Computed values

With r2SCAN, we obtain for SrZnS<sub>2</sub> (space group No. 62) a m*<sub>DOS</sub> (electrons) of 0.91 m_0, a conduction-band effective DOS at 300 K of 2.2e+19 cm^-3, an energy separation to the next conduction band of 0.13 eV, a hole effective mass m<sub>p</sub>* of 2.6 m_0, a m<sub>h</sub>* (DOS) of 5.1 m_0 and an effective valence band density of states (300 K) of 2.9e+20 cm^-3.

Calculations on YAgZrS4 (space group Imma) with r2SCAN yield a m*<sub>DOS</sub> (electrons) of 0.43 m_0, a conduction-band effective DOS at 300 K of 7.1e+18 cm^-3, an energy separation to the next conduction band of 0.26 eV, a hole effective mass m<sub>p</sub>* of 0.57 m_0, a m<sub>h</sub>* (DOS) of 0.75 m_0 and an effective valence band density of states (300 K) of 1.6e+19 cm^-3.

With r²SCAN+rVV10, we obtain for C<sub>28</sub>H<sub>24</sub>O<sub>4</sub> (space group No. 2) a m*<sub>DOS</sub> (electrons) of 5.9 m_0, a conduction-band effective DOS at 300 K of 3.6e+20 cm^-3, an energy separation to the next conduction band of 0.28 eV, a hole effective mass m<sub>p</sub>* of 15 m_0, a m<sub>h</sub>* (DOS) of 9.3 m_0 and an effective valence band density of states (300 K) of 7.2e+20 cm^-3.

With r²SCAN+rVV10, we obtain for Fr<sub>3</sub>Cu<sub>3</sub>Sb<sub>2</sub> (space group No. 166) a m*<sub>DOS</sub> (electrons) of 0.73 m_0, a conduction-band effective DOS at 300 K of 1.6e+19 cm^-3, an energy separation to the next conduction band of 0.63 eV, a hole effective mass m<sub>p</sub>* of 0.92 m_0, a m<sub>h</sub>* (DOS) of 3.3 m_0 and an effective valence band density of states (300 K) of 1.5e+20 cm^-3.

With r²SCAN+U, we obtain for ZnV2O(PO4)2 (space group Pnma) a m*<sub>DOS</sub> (electrons) of 8.4 m_0, a conduction-band effective DOS at 300 K of 6.1e+20 cm^-3, an energy separation to the next conduction band of the same spin of 0.00 eV, a separation between the spin-up and spin-down conduction band minima of 1.28 eV, a hole effective mass m<sub>p</sub>* of 4.4 m_0 and a m<sub>h</sub>* (DOS) of 2.5 m_0.

Calculations on tungsten diselenide (space group No. 187) with r²SCAN+rVV10 yield a m*<sub>DOS</sub> (electrons) of 2.0 m_0, a conduction-band effective DOS at 300 K of 7.1e+19 cm^-3, an energy separation to the next conduction band of 0.84 eV, a hole effective mass m<sub>p</sub>* of 0.99 m_0, a m<sub>h</sub>* (DOS) of 1.3 m_0 and an effective valence band density of states (300 K) of 3.6e+19 cm^-3. When WSe2 (1H monolayer, P63/mmc) is measured, the hole mass is 0.4 m_e (monolayer, doped, scanning SET compressibility).

Calculations on Tl<sub>3</sub>RhF<sub>7</sub> (space group No. 1) with r²SCAN+rVV10 yield a m*<sub>DOS</sub> (electrons) of 8.2 m_0, a conduction-band effective DOS at 300 K of 5.8e+20 cm^-3, an energy separation to the next conduction band of the same spin of 2.00 eV, a hole effective mass m<sub>p</sub>* of 2.8 m_0, a m<sub>h</sub>* (DOS) of 3.6 m_0 and an effective valence band density of states (300 K) of 1.7e+20 cm^-3.

With r²SCAN+U+rVV10, we obtain for NaCaVCl<sub>6</sub> (space group No. 163) a m*<sub>DOS</sub> (electrons) of 3.8 m_0, a conduction-band effective DOS at 300 K of 1.9e+20 cm^-3, an energy separation to the next conduction band of the same spin of 0.00 eV, a separation between the spin-up and spin-down conduction band minima of 1.24 eV, a hole effective mass m<sub>p</sub>* of 8.9 m_0 and a m<sub>h</sub>* (DOS) of 8.8 m_0.